Computed values

[PBEsol, harmonic] MgAgAs-type SnAuLu, element: Au: ratio of the lowest phonon gap's upper edge to its lower (1 if there is no gap) by PBEsol = 1.07, zero-point energy by PBEsol = 20.9 meV per atom, vibrational entropy at 298 K by PBEsol = 126.9 J/(mol K), mean frequency of Au's vibrations by PBEsol = 100 cm⁻¹, mean force constant of Au by PBEsol = 131 N/m, root-mean-square displacement of Au along one axis at 0 K by PBEsol = 0.0319 Å
[r²SCAN, harmonic] LiPdH (P4/mmm), element: H: ratio of the lowest phonon gap's upper edge to its lower (1 if there is no gap) by r2SCAN = 1.08, zero-point energy by r2SCAN = 70.5 meV per atom, vibrational entropy at 298 K by r2SCAN = 63.3 J/(mol K), mean frequency of H's vibrations by r2SCAN = 691 cm⁻¹, mean force constant of H by r2SCAN = 31 N/m, root-mean-square displacement of H along one axis at 0 K by r2SCAN = 0.1648 Å
[PBEsol, quasi-harmonic to first order, at constant pressure, with the electrons' part, if any] NaCl-type LaP: heat capacity at constant pressure at 300 K by PBEsol = 47.8 J/(mol K) [experiment: heat capacity = 44.36 J/(mol K) (single crystal, 300 K, relaxation calorimetry)]
[PBEsol, quasi-harmonic to first order, at constant pressure] Mo2HfPa (Fm-3m, no. 225): heat capacity at constant pressure at 300 K by PBEsol = 100.8 J/(mol K)
[r²SCAN with the coupling to phonons] LuGa3 (Pm-3m): Sommerfeld coefficient γ in r2SCAN = 6.48 mJ/(mol K²) [experiment: Sommerfeld coefficient = 8.52 mJ/(mol K²) (below 8 K, from the heat capacity, on a single crystal)]
[r²SCAN, harmonic, at constant volume] SnPdSm (Pnma, no. 62): harmonic heat capacity at 298 K by r2SCAN = 72.9 J/(mol K)
[DFT (PBEsol)] Mo2W (I4/mmm, no. 139): entropy at 298.15 K = 89.97 J/(mol K)
[DFT (PBEsol)] Sr4H4Br3Cl (I4mm, no. 107): mean electronic relative permittivity = 4.009, mean linear thermal expansion coefficient at 300 K = 21.49 10⁻⁶/K, mean Grüneisen parameter at 300 K = 1.615, heat capacity at constant pressure at 300 K = 230.9 J/(mol K), entropy at 298.15 K = 346.6 J/(mol K), long-wavelength refractive index (mean over directions) = 2.002
[a learned potential, harmonic, at constant volume, on a structure that the potential relaxed and DFT didn't] WTi2Ge2 (P4/mbm, no. 127), element: Ge: harmonic heat capacity at 298 K by a learned potential = 113.5 J/(mol K)
[PET-OMAD-S (machine-learned potential)] Li2RhIn (F-43m): lowest optical phonon at the zone centre (negative if imaginary) = 164.1 cm⁻¹, mean linear thermal expansion coefficient at 300 K = 14.52 10⁻⁶/K, mean Grüneisen parameter at 300 K = 1.403, heat capacity at constant pressure at 300 K = 90.36 J/(mol K), entropy at 298.15 K = 116.48 J/(mol K)
[PET-OMAD-S (machine-learned potential)] alpha-alane (AlH3): lowest optical phonon at the zone centre (negative if imaginary) = 273.5 cm⁻¹, mean linear thermal expansion coefficient at 300 K = 7.380 10⁻⁶/K, thermal expansion coefficient across the c axis at 300 K = -18.80 10⁻⁶/K, thermal expansion coefficient along the c axis at 300 K = 59.73 10⁻⁶/K, mean Grüneisen parameter at 300 K = 0.334, heat capacity at constant pressure at 300 K = 41.20 J/(mol K) [experiment: heat capacity = 40.2 J/(mol K) (single crystal, 298 K)]
[DFT (PBEsol)] CsCl-type AgLi: mean linear thermal expansion coefficient at 300 K = 30.64 10⁻⁶/K, mean Grüneisen parameter at 300 K = 1.918, heat capacity at constant pressure at 300 K = 47.18 J/(mol K), entropy at 298.15 K = 66.84 J/(mol K)